We ran derived from a Pourbaix diagram (r2SCAN, with tabulated energies of ions and oxides) on Ni3TlPbS2 (R-3m) and found that its maximum Pourbaix decomposition energy per Ni atom at pH 14 from −0.2 to 0.2 V is 0.23 eV.